We ran r2SCAN on HfMo3Fe8 (P3m1) and found that its volume is 13 Å^3/atom.

When C<sub>18</sub>H<sub>20</sub>Li<sub>2</sub>O<sub>12</sub> (P-1) is calculated with r²SCAN+rVV10, the volume is 9 Å^3/atom.

We ran r2SCAN on Y6RhPd2 (Immm) and found that its volume is 25 Å^3/atom.

We ran PBEsol on Zr4Ti3SnO16 (Pmm2) and found that its volume is 12 Å^3/atom.

We ran r²SCAN+rVV10 on ordered ScRh<sub>2</sub>Sn<sub>0.5</sub>Ge<sub>0.5</sub> (P4/nmm) and found that its volume is 15 Å^3/atom.

We ran r2SCAN on Ta<sub>2</sub>FeCo<sub>9</sub> intermetallic (P4/mmm) and found that its volume is 12 Å^3/atom.

We ran r2SCAN on the lithium cerium copper chloride LiCeCuCl<sub>6</sub> (P-1) and found that its volume is 24 Å^3/atom.

We ran LDA on ZrIr<sub>2</sub>In intermetallic (Pmmm) and found that its volume is 17 Å^3/atom.

We ran rev-vdW-DF2 on pilsenite (Bi4Te3) (R-3m) and found that its volume is 35 Å^3/atom. In experiments on it, the volume is 34.22 Å³/atom (diffraction).

When the yttrium nickel telluride Y<sub>2</sub>NiTe (R3m) is calculated with r²SCAN+rVV10, the volume is 26 Å^3/atom.

When BaBiF6 (R-3m) (at 8 GPa) is calculated with OFR2, the volume is 14 Å^3/atom.

We ran PBEsol on Nb<sub>2</sub>PtAl<sub>3</sub> intermetallic (Cmmm) (-1% (001) biaxial strain) and found that its volume is 16 Å^3/atom.

When Sc2VAsO8 (Amm2) (+1.5% biaxial strain in the (001) plane) is calculated with HSE06, the volume is 13 Å^3/atom.

When beta-tin monoselenide (+3% (001) biaxial strain) is calculated with rVV10, the volume is 29 Å^3/atom. Experiment gives unstrained SnSe (Fm-3m) a volume of 27.27 Å³/atom (diffraction).

When the barium strontium zinc oxide BaSr<sub>2</sub>Zn<sub>3</sub>O<sub>6</sub> (C2) (under 1.5 GPa pressure) is calculated with r²SCAN+SOC, the volume is 15 Å^3/atom.

We ran r2SCAN on the lanthanum yttrium vanadium oxide LaY<sub>3</sub>V<sub>4</sub>O<sub>16</sub> (C222) and found that its volume is 14 Å^3/atom.

We ran r2SCAN on FeRh<sub>2</sub>Ir<sub>8</sub> intermetallic (C2/m) and found that its volume is 14 Å^3/atom.

We ran r2SCAN on Na<sub>9</sub>Li<sub>4</sub>Fe<sub>3</sub>Zr<sub>4</sub>Ti<sub>4</sub>O<sub>27</sub> (P321) and found that its volume is 11 Å^3/atom.

When B<sub>2</sub>AsSb (P-4m2) (uniaxial strain ∥ [001]: -2.25%) is calculated with r2SCAN, the volume is 16 Å^3/atom.

We ran PET-OMat-S (machine-learned potential) on the sodium indium chloride Na<sub>3</sub>InCl<sub>6</sub> (R3) and found that its volume is 26 Å^3/atom.

When the barium copper oxide BaCu<sub>3</sub>O<sub>4</sub> (P4/mmm) is calculated with r²SCAN+U, the volume is 15 Å^3/atom. In experiments on BaCu3O4 (Cmmm), the volume is 14.80 Å³/atom (diffraction).

We ran r2SCAN on La5Al9 (R-3m) and found that its volume is 24 Å^3/atom.

When B2 YMg (Pm-3m) is calculated with PBE0, the volume is 28 Å^3/atom. Experimentally, it has a volume of 27.20 Å³/atom (diffraction).

We ran r2SCAN on BaCuInSn (R3m) and found that its volume is 29 Å^3/atom.

We ran r²SCAN+rVV10 on the potassium promethium yttrium selenide K<sub>3</sub>Pm<sub>2</sub>YSe<sub>6</sub> (C2/m) and found that its volume is 30 Å^3/atom.

When YScCS (P6<sub>3</sub>mc) is calculated with PET-OMAD-S (machine-learned potential), the volume is 17 Å^3/atom.

We ran r2SCAN on CaMgNi3B (P6/mmm) and found that its volume is 14 Å^3/atom.

We ran r2SCAN on the silver copper sulfide Ag<sub>3</sub>CuS<sub>3</sub> (P2<sub>1</sub>/m) and found that its volume is 24 Å^3/atom.

When PaNpO6 (I4/mmm) is calculated with r2SCAN, the volume is 19 Å^3/atom.

We ran r²SCAN+U on the copper manganese chloride Cu<sub>2</sub>MnCl<sub>4</sub> (Cmmm) and found that its volume is 20 Å^3/atom.

We ran r2SCAN on the strontium nickel germanide SrNi<sub>4</sub>Ge<sub>2</sub> (I4/mcm) and found that its volume is 15 Å^3/atom.

When Ca4Pd (Ibam) is calculated with r2SCAN, the volume is 35 Å^3/atom.